{"compound": "Ti3MoGa2", "space_group": "Cmmm", "method": "r2SCAN", "bulk modulus K [GPa]": 149}
{"compound": "KNbO(SeO3)2", "space_group": "Cmc21", "method": "r²SCAN+rVV10", "intralayer electron effective mass [m₀]": 1.9, "electron DOS effective mass [m₀]": 6.3, "300 K effective density of conduction-band states NC [cm^-3]": 4e+20, "energy offset of the second conduction band from the first [eV]": 0.01, "effective mass (holes) [m₀]": 3.1, "hole effective mass parallel to the layers [m₀]": 3.2}
{"compound": "CoCu2Al3", "space_group": "P4/mmm", "method": "r2SCAN", "width of the hyperbolic frequency range [eV]": 0.00, "interband ε2 averaged over 800–2500 nm": 19}
{"compound": "CrPaSb2O8", "space_group": "Cmmm", "method": "r²SCAN+U", "plasma frequency ωp [eV]": 1.12, "square root of the mean-square Fermi velocity [×10⁵ m/s]": 2.71, "ρλ [×10⁻¹⁶ Ω m²]": 129, "min. plasma freq. [eV]": 0.76, "plasma frequency along the direction where it is highest [eV]": 1.61, "resistivity × MFP along the best axis [×10⁻¹⁶ Ω m²]": 65.8}
{"compound": "ZrMoAl(011) slab", "space_group": "Amm2", "method": "r2SCAN", "surface energy per unit area [J m-2]": 2.18}
{"compound": "Ca2PtRhO6", "space_group": "C2/m", "method": "r²SCAN shifted to the HSE06 gap", "refractive index in the long-wavelength limit": 2.64, "high-frequency dielectric constant": 6.98, "589 nm refractive index": 3.72, "long-wavelength Δn": 0.633, "birefringence (λ = 589 nm)": 2.707, "E_onset (direct absorption, α = 1/μm) [eV]": 2.07}
{"compound": "PbO2", "space_group": "Pnma", "method": "r2SCAN", "atomic volume [Å³ per atom]": 13.3, "observed": "PbO2 (P42/mnm): volume 13.87 Å³/atom (diffraction)"}
{"compound": "Sc5BS4", "space_group": "I4/m", "system": "(001) surface", "method": "r2SCAN", "surface energy per unit area [J m-2]": 0.76}
{"compound": "TmMn4Al8", "space_group": "I4/mmm", "method": "r2SCAN", "EFG Vzz (Mn) [×10²¹ V/m²]": -3.14, "Mn quadrupolar asymmetry parameter ηQ": 0.36, "magnitude of CQ(Mn) [MHz]": 25.1, "highest pure quadrupole resonance frequency of manganese [MHz]": 7.34}
{"compound": "MgGaSb", "space_group": "Pnma", "method": "r2SCAN", "color coordinate L*": 85, "CIE a*": -1, "CIELAB b* (+ yellow, − blue)": 1, "metric chroma C*ab": 2}
{"compound": "MgSiAsP", "space_group": "I212121", "method": "Boltzmann equation in r²SCAN", "Wigner coherence term as a fraction of the total lattice thermal conductivity at 300 K (r2SCAN, Boltzmann transport) [%]": 0.62, "lattice thermal conductivity anisotropy ratio κ_max/κ_min at 300 K (BTE, r2SCAN)": 1.16, "300 K lattice thermal conductivity (LTC) in the lowest-κ direction from r2SCAN Boltzmann transport calculations [W m⁻¹ K⁻¹]": 16.45, "mean phonon Γ/ω at 300 K (r2SCAN BTE) [%]": 0.59, "mean phonon thermal conductivity at 300 K calculated with the r2SCAN functional [W m⁻¹ K⁻¹]": 17.7}
{"compound": "Bi2P4O13", "space_group": "C2/c", "system": "substitutional N on the O site (NO), Wyck. 4e, frac. coords [0, 0.27, 0.25]", "method": "r²SCAN with HSE06 band edges", "number of unpaired electrons in the +1 charge state": 2, "number of unpaired electrons in the 0 charge state": 1, "number of unpaired electrons in the -1 charge state": 0.00}
{"compound": "FrMg4Sb3", "space_group": "P4/mmm", "method": "r²SCAN+rVV10", "NN Mg–Sb separation [angstrom]": 2.81, "NN Fr–Sb separation [angstrom]": 4.12}
{"compound": "beta-acetonitrile (C2H3N)", "method": "rVV10", "calculated minimum direct band gap [eV]": 6.349}
{"compound": "a-(TiO2)0.901(Nb2O5)0.099", "method": "r²SCAN with HSE06's shift", "remark": "a learned potential made the glass", "calculated Tauc band gap [eV]": 3.93, "n (λ = 633 nm)": 2.429}
{"compound": "MoCrNiRh", "space_group": "Pmmm", "method": "r2SCAN", "resistivity–mean free path product along the worst axis [×10⁻¹⁶ Ω m²]": 10.6, "transport spin polarisation [%]": -17}